Calculated properties

Q: What does HSE06+SOC give for valence-band holes in AlSiO3 (P-31m)?
A: The Seebeck coefficient S at T = 600 K and doping concentration 1e+18 cm⁻³ is 613 μV/K, the Seebeck coefficient S at T = 600 K and doping concentration 1e+19 cm⁻³ is 416 μV/K, the Seebeck coefficient S at T = 600 K and doping concentration 1e+20 cm⁻³ is 228 μV/K and the Seebeck coefficient S at T = 600 K and doping concentration 1e+21 cm⁻³ is 102 μV/K.

Task: estimate the r²SCAN result for Ba3Al2P4 (Pnma).
Answer: net magnetization 0.0 μB per atom

Q: What does r²SCAN give for Ca3Ga3Ge3O14 (P321)?
A: The Js is 0.041 T and the spin polarization at EF is -100 %.

Q: What does HSE give for Rh2O3(II)-type Cr2O3?
A: The calculated min. direct gap is 4.53 eV.
In experiments on Cr2O3 (corundum, R-3c), the smallest direct gap is 3.2 eV (film, 300 K, UV-Vis-IR absorption).

Task: estimate the r²SCAN+rVV10 with HSE06 band edges result for tetragonal CoPt(001)/cubic GeTe(100) (remark: this method failed a lab check: a barrier's change between two metals on one substrate).
Answer: electron injection barrier 0.25 eV and hole injection barrier 0.03 eV

Task: estimate the r²SCAN+U result for CaMgNiF6 (P-31c).
Answer: hole eff. mass (ab plane) 39 m₀

Q: What does r²SCAN give for CaZrHf2O7 (C2) (remark: without LO-TO splitting)?
A: The highest phonon wavenumber at q = 0 (without LO–TO splitting) is 847 cm⁻¹.

Task: estimate the rVV10 result for Sb2SSeTe (P21/m).
Answer: lowest zone-centre optic mode frequency (negative when imaginary) 29.04 cm⁻¹

Q: What does r²SCAN+U give for ScIrMo4O12 (Cmm2)?
A: The enthalpy of formation is -2.1 eV/atom.

Q: What does r²SCAN give for RbZn(HSeO3)2Cl (P2/c)?
A: The hole eff. mass (6° from a) is 3.1 m₀, the mh* along b is 11 m₀ and the mh* (6° from c*) is 15 m₀.

Q: What does r²SCAN shifted to the HSE06 gap give for RaGaSiH (P3m1)?
A: The n∞ is 3.59, the high-frequency dielectric constant ε∞ is 12.9, the n at 589 nm is 4.17, the optical birefringence (λ → ∞) is 0.547, the birefringence Δn at 589 nm is 0.692 and the E_onset (direct absorption, α = 1/μm) is 1.43 eV.

Q: What does r²SCAN shifted to the HSE06 gap give for CaEuH2Cl2 (P4mm)?
A: The RI at 589 nm (polarization ⊥ c) is 2.01 and the c-axis refractive index at 589 nm is 1.95.

Task: estimate the r²SCAN result for Co2RhSi2 (P4/mbm).
Answer: unscreened plasma frequency 3.94 eV, root mean square (RMS) electron velocity on the Fermi surface 3.26 ×10⁵ m/s, bulk resistivity × electron mean free path 11.0 ×10⁻¹⁶ Ω m², minimum plasma energy ħω_p 3.40 eV, largest intraband plasma frequency 4.83 eV and resistivity × MFP along the best axis 7.56 ×10⁻¹⁶ Ω m²

Q: What does r²SCAN+D3(BJ) give for SrLa2O4 (C2/m) (remark: doubtful)?
A: The average electron effective mass is 0.77 m₀.

Task: estimate the GGA-PBEsol result for CsAgMgTe2 (I-4m2) (+3% [100] uniaxial strain, lateral dimensions fixed).
Answer: total (electronic + ionic) dielectric constant 11

Task: estimate the r²SCAN result for a film of crystalline W3Ir on a-Al2O3, with 7 interfacial O atoms per nm² (remark: a learned potential made the glass).
Answer: separated-electrode WF 5.375 eV and unrelaxed work of adhesion 1.705 J/m²